CaScGe2 (space group P21/m), (10-2) surface by DFT-r2SCAN => work function φ 2.9 eV
RbPN2 (space group #122) by DFT-HSE06 => calculated Eg^dir 4.48 eV
Ca2VN3 (space group #36) by r2SCAN+rVV10 => cell volume per atom 13 Å³ per atom; vs experiment: Ca2VN3 (C2/c): volume 14.09 Å³/atom (293 K, diffraction)
Ta3VC4 (space group #139) by DFT-r2SCAN => maximum local magnetic moment 1.16 μB, μ0M 0.00 T, absolute DOS spin polarization at EF 0.0 %, energy by which FM order is favored over the best competing order -102 meV per magnetic atom
Li2CdSn (space group F-43m) by DFT-r2SCAN => E_form -0.4 eV atom⁻¹
SrNi5 (space group #191), u: 8.5, double counting: fixed, kelvin: 600 by PBEsol+DMFT at 600 K with U = 8.5 eV and a fixed double counting, paramagnetic => gap in the paramagnetic DMFT spectral function 0.0 eV, m*/m_DFT from DMFT 2.3, Sommerfeld parameter γ per f.u. in dynamical mean-field theory (DMFT) 60.2 mJ/(mol K²), largest persistent on-site moment along one axis in the paramagnetic DMFT solution 0.4 μB, max. local √⟨m_z²⟩ (DMFT) 1.01 μB
otavite (CdCO3) (space group #167) by TASK => electron effective mass m* 0.68 m0
PdSeS (space group #29) by r2SCAN+rVV10 => crystal density 5.87 g/cm³, ΔE vs. competing phases 16 meV/atom, atomisation energy per atom 3.72 eV atom⁻¹
Zr2TiZn (space group #225) by DFT-PBE => maximum local magnetic moment 1.17 μB, μ0M 0.00 T, absolute DOS spin polarization at EF 0.0 %, energy by which FM order is favored over the best competing order -47 meV per magnetic atom
BaRhIrSb2 (space group I-4m2), (001) surface by r2SCAN+rVV10 => surface energy per unit area 0.7 J/m^2
Sr6PdPt (space group #225) by DFT-PBE => crystal density 3.13 g/cm³, ΔE vs. competing phases 165 meV/atom, atomisation energy per atom 2.65 eV atom⁻¹, density of states at the Fermi level 0.56 per eV per atom
YNi2 (space group #227), no spin by DFT-PBE => shear modulus G 47 GPa, Young modulus 125 GPa
TlLuO2 (space group #166) by r2SCAN+rVV10 => crystal density 10.76 g/cm³, ΔE vs. competing phases 91 meV/atom, atomisation energy per atom 5.77 eV atom⁻¹
chalcopyrite-type LiPN2 by DFT-PBE => directionally averaged hole effective mass (harmonic mean) 1.246 m0
Y2Cr3O12 (space group #1) by r2SCAN+U => crystal density 2.82 g/cm³
Lu(SeO3)F (space group #11) by DFT-r2SCAN => crystal density 5.56 g/cm³, ΔE vs. competing phases 2 meV/atom, atomisation energy per atom 5.25 eV atom⁻¹
KAsF6 (space group Fm-3m) by DFT-PBE => E_form -2.4 eV atom⁻¹
Li2MgPH (space group #127) by time-dependent LDA => energy of the dominant peak in the electron energy-loss spectrum from time-dependent DFT 15.1 eV
Cs2RhTlH6 (space group Fm-3m) by DFT-HSE06 => calculated Eg 2.6 eV
TlCaF3 (space group #148) by a learned potential, harmonic, on a structure that the potential relaxed and DFT didn't => lowest zone-center optical phonon frequency (MLIP, imaginary shown as negative) 42 cm^-1, highest Γ-point phonon frequency without LO-TO splitting (machine-learning potential) 361 cm^-1, phonon ω_min over cell-doubling q (ML potential, < 0 if imaginary) 22 cm^-1, MLIP minimum phonon frequency ω_min (negative if imaginary, otherwise 0) 0 cm^-1, MLIP maximum phonon frequency 445 cm^-1, ⟨ωph⟩ (ML potential) 191 cm^-1
KGa2AlF6 (space group Fm-3m) by DFT-r2SCAN => crystal density 3.41 g/cm³, ΔE vs. competing phases 256 meV/atom, atomisation energy per atom 4.26 eV atom⁻¹
NiCuAl (space group #156) by DFT-PBEsol => direction-averaged ρλ 8.729 10⁻¹⁶ Ω m², resistivity–mean free path product in the basal plane 9.082 10⁻¹⁶ Ω m², ρλ along the c-axis 8.099 10⁻¹⁶ Ω m², Poisson's ratio (Voigt–Reuss–Hill average) 0.328, polycrystalline longitudinal sound velocity 5.802 km/s, polycrystalline transverse sound velocity 2.933 km/s
Ba2ThMn2As4 (space group C2/m) by DFT-HSE06 => calculated Eg^dir 1.01 eV, crystal density 6.10 g/cm³
MgMoO4 (space group #63) by DFT (LDA) => net spin moment 0.0 Bohr magnetons per atom